First-principles data

AM05 run on MoAl (P4/mmm) finished: atomic volume = 15.0 Å³/atom
DFT-r2SCAN run on tetragonal Ga2CuNi2 (P4/mbm, no. 127) finished: atomic volume = 12.4 Å³/atom
DFT-r2SCAN run on KCuCrSe2S (P21/m) finished: atomic volume = 22.0 Å³/atom
r²SCAN+U run on triclinic V7TiO12 (P1, no. 1) finished: atomic volume = 10.2 Å³/atom
DFT-PBEsol run on rhombohedral Cu2Pd3 (R-3m, no. 166) finished: atomic volume = 13.4 Å³/atom
r²SCAN+U run on monoclinic WMnSr2O6 (P2_1/c, no. 14) finished: atomic volume = 13.0 Å³/atom [measured: volume 12.92 Å³/atom (diffraction)]
PET-OMAD-S (machine-learned potential) run on triclinic WLu5LaO12 (P1, no. 1) finished: atomic volume = 13.5 Å³/atom
DFT-r2SCAN run on Al2B4N5Sb (R3) finished: atomic volume = 9.8 Å³/atom
DFT-PBEsol run on Ag5CoSn2 (R3m) finished: atomic volume = 17.2 Å³/atom
DFT-r2SCAN run on trigonal Ti3LiS4 (P-3m1, no. 164) finished: atomic volume = 15.4 Å³/atom
DFT (LDA) run on orthorhombic Ga6PAs5 (C222, no. 21) finished: atomic volume = 21.8 Å³/atom
DFT-r2SCAN run on RuAsTe (P21/c) finished: atomic volume = 19.9 Å³/atom
PET-OMat (a learned potential that was trained on PBE), at its own relaxed structure and not DFT's run on C14 ZrAl2 (P63/mmc) finished: atomic volume = 17.7 Å³/atom
DFT-r2SCAN run on triclinic barium dimolybdate (P-1, no. 2) finished: atomic volume = 14.8 Å³/atom
DFT (LDA) run on defect chalcopyrite In2HgTe4 finished: atomic volume = 33.1 Å³/atom [measured: volume 33.81 Å³/atom (diffraction)]
DFT-PBEsol run on SrMgO2 (P4/nmm) finished: atomic volume = 13.6 Å³/atom
rVV10 run on triclinic C8H12S4 (P-1, no. 2), pressure: 0.5 GPa finished: atomic volume = 10.5 Å³/atom
r²SCAN+rVV10 run on monoclinic C6H4LiNO3 (C2/c, no. 15) finished: atomic volume = 10.0 Å³/atom [measured: volume 10.43 Å³/atom (130 K, diffraction)]
r²SCAN+U run on trigonal MoCaNaF6 (P-31c, no. 163) finished: atomic volume = 14.5 Å³/atom
DFT-r2SCAN run on cubic Mg4P6N12Te (I-43m, no. 217) finished: atomic volume = 12.9 Å³/atom
r²SCAN+rVV10 run on Sc2TaCo3 (P-3m1) finished: atomic volume = 14.9 Å³/atom
DFT-PBEsol run on W3Cu2Al4 (C2/m) finished: atomic volume = 14.2 Å³/atom
r²SCAN-L run on orthorhombic AlWO4 (Cmmm, no. 65), +0.75% (001) biaxial strain finished: atomic volume = 10.1 Å³/atom [measured: unstrained AlWO4 (C2/m): volume 9.78 Å³/atom (diffraction)]
DFT-r2SCAN run on tetragonal Pt4Pd2Y2B (I4/mmm, no. 139) finished: atomic volume = 16.3 Å³/atom
r²SCAN+D3(BJ) run on monoclinic molybdenum diphosphide (C2/m, no. 12) finished: atomic volume = 14.4 Å³/atom
DFT-PBEsol run on rhombohedral GaCo3Ti2 (R-3m, no. 166) finished: atomic volume = 12.5 Å³/atom
DFT-r2SCAN run on Co25Si9 (P-3) finished: atomic volume = 10.7 Å³/atom
SCAN+rVV10 run on H3OCl (R3m) (remark: doubtful: it relaxed to a cell whose proportions differ from the given one's by over 8%) finished: atomic volume = 10.5 Å³/atom
DFT-r2SCAN run on monoclinic Zn3W2Sc4C3 (C2/c, no. 15) finished: atomic volume = 15.2 Å³/atom
DFT-r2SCAN run on tetragonal IrNiYGe2 (P4/nmm, no. 129) finished: atomic volume = 16.5 Å³/atom
DFT-r2SCAN run on orthorhombic Sn2Ti3O10 (Cmm2, no. 35) finished: atomic volume = 11.1 Å³/atom
r²SCAN+rVV10 run on monoclinic Bi2La4N (P2_1/m, no. 11) finished: atomic volume = 31.5 Å³/atom